DFT results

| Crystal | Symmetry | Case | Functional | Remark | Result | measured |
|---|---|---|---|---|---|---|
| Au₄Lu | I4/m, No. 87 | - | r²SCAN | - | calculated E_gap 0.00 eV | - |
| PtPdSe₂O₆ | P1̄, No. 2 | - | HSE06+BSE | - | photon energy of the first optically allowed exciton resonance 2.342 eV | - |
| PtRu | P4/nmm, No. 129 | neutral Ru-on-Pt antisite defect, Ru-rich limit, 36-atom supercell | PET-OMAD-S (machine-learned potential) | - | ΔEf 0.35 eV | - |
| USc₃Li₃Se₈ | R3̄m, No. 166 | - | HSE06 | - | calculated E_gap 1.83 eV | - |
| ZnYAsO | R3̄m, No. 166 | - | HSE06 | - | calculated smallest direct gap 1.55 eV; calculated band gap in the presence of spin-orbit coupling 1.37 eV | ZnYAsO (P4/nmm): band gap = 1.9 eV (optical) |
| NbPu₃Rb₃S₈ | R3̄m, No. 166 | - | r²SCAN+rVV10 | - | mean atomic volume 28.5 Å^3/atom | - |
| MoVSi₄ | C2/m, No. 12 | - | r²SCAN | - | C44 206 GPa; C55 188 GPa; C66 216 GPa; C15 -5.8 GPa; C25 -22.8 GPa; C35 65.7 GPa | - |
| Sn₄AuPd₃Ba₂ | P4̄m2, No. 115 | - | r²SCAN | - | enthalpy of formation -0.72 eV atom⁻¹ | - |
| Rh₂Y₂Si₃ | Cmcm, No. 63 | - | r²SCAN | metallic, and in good metals electrons carry most of the heat | ratio of bulk modulus to shear modulus 1.81; longitudinal speed of sound 6.14 km s⁻¹; transverse acoustic velocity 3.46 km s⁻¹; mean acoustic wave velocity 3.85 km s⁻¹; Debye temperature TD 441 K; κ_min 1.1 W m⁻¹ K⁻¹ | - |
| GaCuRh₂Y₄ | P4/mmm, No. 123 | - | r²SCAN | - | reflection dip wavelength λ_dip 550 nm; reflectance at the local minimum of the reflection spectrum 35 % | - |
| FeNbY₂Si₂ | P4̄m2, No. 115 | - | r²SCAN | - | magnetisation μ0M 0.21 T; spin polarization at EF 13 % | - |
| lithium perrhenate | P1̄, No. 2 | - | r²SCAN | - | compression modulus 29 GPa | - |
| PmTbIn2Te4 | P2/m | - | r²SCAN+rVV10 | - | reflectance at 450 nm 50 %; reflectance at 550 nm 40 %; reflectance at 633 nm 37 %; reflectance at 650 nm 36 % | - |
| wurtzite zinc oxide | P6₃mc, No. 186 | Zn monovacancy paired with a Si-on-Zn substitution | HSE06 | - | binding energy of the complex (isolated defects minus complex) for p-type limit, EF = Ev 0.51 eV; binding energy of the complex (isolated defects minus complex) for EF = Ev + Eg/2 2.14 eV; binding energy of the complex (isolated defects minus complex) for n-type limit, EF = Ec 2.14 eV; binding energy of the complex (isolated defects minus complex) for neutral defects 5.37 eV | - |
| ScMn₂Sr₃O₉ | P3̄m1, No. 164 | - | r²SCAN+U | - | real part of the dielectric constant at a wavelength of 633 nm 5.6; imaginary part of the dielectric constant at a wavelength of 633 nm 0.05 | - |
| SnAg₄SiS₂Te₄ | Cm, No. 8 | +3.6% strain applied along the [010] axis | PBEsol | - | total energy per atom referenced to zero strain 3.686 meV per atom; tension-positive uniaxial stress 1.236 GPa | - |
| Ba2UMgS6 | Fm-3m | - | SevenNet-l3i5 (machine-learned potential) | - | longitudinal sound speed in the polycrystalline material 4.455 km s⁻¹; polycrystalline transverse sound velocity 2.230 km s⁻¹; Debye temperature from elastic constants 251.7 K | - |
| USr₂Tl₃S₆ | C2/m, No. 12 | - | r²SCAN+rVV10 | - | C44 23.3 GPa; C55 25.6 GPa; C66 22.6 GPa; C15 -7.9 GPa; C25 8.6 GPa; C35 1.2 GPa | - |
| orthorhombic calcium zirconate | - | 300 K | r²SCAN | - | frequency below which phonons contribute 50% of κL 79 1/cm; frequency below which phonons contribute 90% of κL 272 1/cm | - |
| MgO₂H₂(0001)/trigonal silica(101̄0) stack | - | - | r²SCAN+rVV10 | - | shortest distance across the interface 1.44 Å | - |
| γ-MnO2 | C2/m | - | r²SCAN+U | - | ratio of bulk modulus to shear modulus 2.19; longitudinal speed of sound 7.73 km s⁻¹; transverse acoustic velocity 4.12 km s⁻¹; mean acoustic wave velocity 4.60 km s⁻¹; Debye temperature TD 643 K; κ_min 2.0 W m⁻¹ K⁻¹ | - |
| TiMnMg₂N₄ | P2/m, No. 10 | - | r²SCAN shifted to the HSE06 gap | - | refractive index at 589 nm for light polarized nearly perpendicular to the ab plane 2.99; refractive index n along [010] at λ = 589 nm 3.85; n(589 nm) at 5° from the a axis 3.86 | - |
| Cu₃Y₃Sb₄ | I4̄3d, No. 220 | - | r²SCAN | without LO-TO splitting | highest-frequency Γ mode without LO–TO splitting 204 1/cm | - |
| 2D heterostructure WSi₂N₄/MoSi₂N₄ | - | - | r²SCAN+rVV10 | - | areal binding energy 22.6 meV/Å²; interlayer spacing 3.22 Å; interface dipole -0.00143 eV | - |